Computed values

Task: estimate the PBEsol+DMFT result for VSn3S8 [P3m1].
Answer: linear specific heat coefficient γ 59.84 mJ/(mol K²)

Q: What does PBEsol+DMFT give for FeNi2Te4 [C2/m, monoclinic] (at p = 7.5 GPa)?
A: The linear specific heat coefficient γ is 18.060 mJ/(mol K²).

Q: What does PBEsol+DMFT give for LaNbPO [P4/nmm, tetragonal]?
A: The linear specific heat coefficient γ is 6.544 mJ/(mol K²).

Task: estimate the PBEsol+DMFT result for the (110) surface of Hf2NbCN2 [I4mm] (4.5 Å film).
Answer: linear specific heat coefficient γ 4.872 mJ/(mol K²)

Task: estimate the PBEsol+DMFT result for Hf2Mo3 [R-3m].
Answer: linear specific heat coefficient γ 11.810 mJ/(mol K²)

Task: estimate the PBEsol+DMFT result for SrFeRhP2 [I-4m2, tetragonal].
Answer: linear specific heat coefficient γ 6.265 mJ/(mol K²)

Task: estimate the PBEsol+DMFT result for Y2Fe2CSi2 [C2/m, monoclinic] (at p = 1.5 GPa).
Answer: linear specific heat coefficient γ 8.820 mJ/(mol K²)
In experiments on Y2Fe2CSi2 (C2/m) at ambient pressure, the Sommerfeld coefficient is 16.31 mJ/(mol K²) (from 2 to 17 K, from the heat capacity).

Task: estimate the PBEsol+DMFT result for V5Se4 [I4/m, tetragonal].
Answer: linear specific heat coefficient γ 24.732 mJ/(mol K²)

Task: estimate the PBEsol+DMFT result for IrRh2Co3Ni2 [C2/m, monoclinic].
Answer: linear specific heat coefficient γ 109.92 mJ/(mol K²)

Task: estimate the PBEsol+DMFT result for orthorhombic LaTiO3 [Pnma] (+4.5% shear strain between [010] and [001]).
Answer: linear specific heat coefficient γ 11.975 mJ/(mol K²)

Task: estimate the PBEsol+DMFT result for the (010) facet of Mn2Fe3Al3 [Immm, orthorhombic] (5.9 Å thin film).
Answer: linear specific heat coefficient γ 89.36 mJ/(mol K²)

Task: estimate the PBEsol+DMFT result for niobium metal (Nb) [Pm-3n, cubic].
Answer: linear specific heat coefficient γ 3.632 mJ/(mol K²)
Measurements on Nb (Im-3m) find a Sommerfeld coefficient of 7.8 mJ/(mol K²) (normal state, low-temperature specific heat).